compound & space group & system & theory & remark & result & measured \\
\hline
Ba2MgAg7 & P-4m2, tetragonal & - & r²SCAN & - & formation energy -0.2 eV/atom & - \\
Ba2HfVS6 & Fm-3m, cubic & - & r²SCAN & - & unscreened plasma energy of free electrons 1.94 eV; lowest plasmon 13.10 eV; sunlight absorbed by an opaque piece 72 %; daylight through a 10 nm film 54 %; mean interband ε2 from 800 to 2500 nm 3.4 & - \\
Cs2Na2ZrTe4 & C222, orthorhombic & - & r²SCAN+rVV10 & - & quadrupole coupling size (Zr) 7.61 MHz; highest NQR line (Zr) 2.28 MHz; field gradient Vzz (Te) -2.96 ×10²¹ V/m²; field gradient's asymmetry (Te) 0.87 & - \\
TiPdCu2 & Pmmn, orthorhombic & - & r²SCAN & - & absorption of a small sphere in water (400 to 700 nm) 12 μm²/μm³; absorption of a small sphere in water (700 to 1350 nm) 4.1 μm²/μm³ & - \\
P63/mmc Ti2AlC(0001) on Cmcm Ta3N5(001) & - & - & r²SCAN+rVV10 & - & shortest distance across 2.07 Å; interface dipole 1.56 eV & - \\
ScNi2Si & P63/mmc, hexagonal & - & r²SCAN & - & permittivity at 633 nm (ε1) 1.4; permittivity at 633 nm (ε2) 11 & - \\
fluorite-type cobalt disilicide & - & shear strain of +4.5% between the [110] and [001] directions & r²SCAN & - & lowest optical phonon at the zone centre (negative if imaginary) 327.0 cm⁻¹ & - \\
In2Al2P3Sb & R3m, rhombohedral & - & HSE & - & lowest optical phonon at the zone centre (negative if imaginary) 45.74 cm⁻¹ & - \\
MgB2C2 & Cmce & interstitial Mg & r²SCAN with HSE06 band edges & further charges may be stable & unpaired electrons (charge +2) 0.00; unpaired electrons (charge +1) 1 & - \\
BeAg2SnTe4 & I-42m, tetragonal & - & GGA-PBEsol & without LO-TO splitting & highest zone-center phonon 462 cm-1 & - \\
amorphous (ZnO)0.701(Ga2O3)0.149(In2O3)0.149 & - & - & r²SCAN+rVV10 & a learned potential made the glass; this method failed its lab check; its conductivities tend to be low & Allen-Feldman thermal conductivity (100 K) 0.447 W/(m K); Allen-Feldman thermal conductivity (150 K) 0.572 W/(m K); Allen-Feldman thermal conductivity (200 K) 0.655 W/(m K); Allen-Feldman thermal conductivity (250 K) 0.711 W/(m K); Allen-Feldman thermal conductivity (400 K) 0.796 W/(m K); Allen-Feldman thermal conductivity (500 K) 0.821 W/(m K) & - \\
ZnAlSbTe & R3m, rhombohedral & +1% uniaxial deformation along [1-100] & GGA-PBEsol & - & theoretical band gap 1.0 eV & - \\
TiNb2P & Cmcm, orthorhombic & - & r²SCAN & - & permittivity at 633 nm (ε1) 5.4; permittivity at 633 nm (ε2) 25 & - \\
Mg2In12Sn10PTe23 & Imm2, orthorhombic & - & r²SCAN+rVV10 & - & energy above competing phases 59 meV/atom; states at Fermi level 0.33 per eV per atom & - \\
HgZnCdSe3 & Cc, monoclinic & -1% uniaxial deformation along [010] & GGA-PBEsol & - & energy relative to the unstrained cell 0.437 meV/atom; uniaxial stress, positive in tension -0.534 GPa & - \\
BiB2O4F & P32, trigonal & at 300 kelvin & r²SCAN & - & lattice thermal conductivity within one 100 nm grain (a) 1.5 W/(m K); lattice thermal conductivity within one 100 nm grain (b) 1.5 W/(m K); lattice thermal conductivity within one 100 nm grain (c) 2.5 W/(m K) & - \\
In0.1875Al0.8125P/Al0.1875Ga0.8125As0.3125P0.6875 on GaP(001) & - & - & HSE06 + spin-orbit coupling & - & electron barrier from the first layer into the second 0.436 eV; hole barrier from the first layer into the second -0.549 eV; theoretical first layer's gap 2.07 eV; theoretical second layer's gap 1.96 eV & - \\
Cu7Si & Fm-3m & +1% uniaxial strain along [110], other dimensions held & GGA-PBEsol & without LO-TO splitting & highest zone-center phonon 284 cm-1 & - \\
TmCoSi2 & Cmcm, orthorhombic & - & r²SCAN & - & reflectance (450 nm) 39 %; reflectance (550 nm) 38 %; reflectance (633 nm) 45 %; reflectance (650 nm) 47 % & - \\
Lu2Ni12P7 & P-6, hexagonal & - & r²SCAN & - & absorption of a small sphere in water (400 to 700 nm) 18 μm²/μm³; absorption of a small sphere in water (700 to 1350 nm) 6.3 μm²/μm³ & - \\
Nb4InB2S & P-6m2, hexagonal & - & r²SCAN & - & interband ε2 (3 eV) 18; interband ε2 (5 eV) 12 & - \\
Sc2CrRh5B2 & P4/mbm, tetragonal & - & r²SCAN & - & volume 13 Å³/atom & volume = 13.33 Å³/atom (diffraction) \\
BaLaInS4 & P21/m, monoclinic & - & r²SCAN+rVV10 & elastically unstable & elastic constant (C11) 82.2 GPa; elastic constant (C12) 16.4 GPa; elastic constant (C13) 25.6 GPa; elastic constant (C22) 61.0 GPa; elastic constant (C23) 15.2 GPa; elastic constant (C33) 91.3 GPa & - \\
Na2NpTeO7 & Ama2, orthorhombic & - & r²SCAN shifted to the HSE06 gap & - & onset of direct absorption at 1 per μm 3.59 eV; theoretical onset above band gap 0.11 eV; onset of direct absorption at 10 per μm 4.29 eV; direct absorption at 589 nm 0.00 per μm; efficiency of an ideal solar cell 0.5 μm thick by direct absorption 0.8 % & - \\
radon(IV) fluoride & P21/c, monoclinic & - & r²SCAN+rVV10 shifted to the HSE06 gap & - & refractive index at long wavelengths 1.78; electronic permittivity 3.16; refractive index at 589 nm 1.81; birefringence at long wavelengths 0.313; birefringence at 589 nm 0.337; Abbe number 30 & - \\
LaScSb & I4/mmm, tetragonal & ISPIN = 1 & r²SCAN+rVV10 & - & density 5.94 g/cm³; cohesive energy 4.77 eV/atom; states at Fermi level 1.268 per eV per atom & - \\
C14 TiZn2 & P63/mmc, hexagonal & - & GGA-PBEsol & - & resistivity at 300 K 45 μΩ cm & - \\
Cs3K3H4F2 & C2, monoclinic & - & GGA-PBEsol & - & formation energy -1.0 eV/atom & - \\
NaAlTe2 & R-3m & - & MS-B86bl & - & hole mass (harmonic mean over directions) 0.394 m_e & - \\
ordered Zr0.5Ti0.5O2 & P2/c, monoclinic & -3% (010) biaxial strain & r²SCAN & doubtful & energy relative to the unstrained cell 29.14 meV/atom & - \\
Cd32Te16Se16I & I-42m, tetragonal & ISPIN = 1 & r²SCAN+rVV10 & - & volume 32 Å³/atom & - \\
C15H8Br2N2 & P-1 & - & r²SCAN+rVV10 & - & electron density of states mass 7.8 m_e; effective density of conduction states at 300 K 5.5e+20 per cm³; distance to the next conduction band 0.11 eV; hole mass 6.2 m_e; hole density of states mass 5.4 m_e; effective density of valence states at 300 K 3.2e+20 per cm³ & - \\